Simulation summary

Task: estimate the r²SCAN result for Al2CoZn (No. 14) (NSP calculation).
Answer: formation energy -0.21 eV/atom

Task: estimate the rSCAN result for a sheet of C.
Answer: lowest optical phonon at the zone centre (negative if imaginary) 898.0 cm⁻¹

Task: estimate the PET-OMAD-S (machine-learned potential) result for aluminum antimonide (AlSb) (No. 216).
Answer: volume 29.2 Å³/atom
Experimentally, it has a volume of 28.86 Å³/atom (diffraction).

Task: estimate the r²SCAN result for CoGe2H6Mg6 (No. 139).
Answer: largest atomic moment 0.43 μB, magnetisation 0.00 T, size of the spin polarisation at Fermi level 0.0 % and lead of parallel spins over the best other order -14.8 meV per magnetic atom

Q: What does GW (G₀W₀@PBE) give for rutile germania (No. 136) (biaxial ε_∥ = +1%, (100) plane)?
A: The calculated band gap is 2.82 eV.
As measured, unstrained GeO2 (rutile, P42/mnm) has a band gap of 4.68 eV (10 K, optical absorption).

Q: What does r²SCAN give for AsCa2H (No. 166)?
A: The density is 2.82 g/cm³, the energy above competing phases is 188 meV/atom and the cohesive energy is 3.30 eV/atom.

Q: What does r²SCAN give for Au4CaNa (No. 216)?
A: The volume is 20.6 Å³/atom.

Q: What does r²SCAN give for copper(I) vanadate (Cu3VO4) (No. 121)?
A: The density is 5.53 g/cm³, the energy above competing phases is 50 meV/atom and the cohesive energy is 4.81 eV/atom.

Q: What does r²SCAN give for Ba2CaN2 (No. 139) (remark: doubtful)?
A: The formation energy is -0.43 eV/atom.

Task: estimate the r²SCAN result for yttrium niobate (YNbO4) (No. 141).
Answer: density 4.67 g/cm³, energy above competing phases 121 meV/atom and cohesive energy 6.99 eV/atom
Experimentally, YNbO4 (C2/c) has a density of 5.52 g/cm³.

Task: estimate the r²SCAN result for Li15Ca5LaF28 (P4mm).
Answer: density 3.19 g/cm³ and cohesive energy 4.86 eV/atom

Task: estimate the r²SCAN result for Cs2F6Th (No. 225).
Answer: net magnetic moment 0.00 μB/atom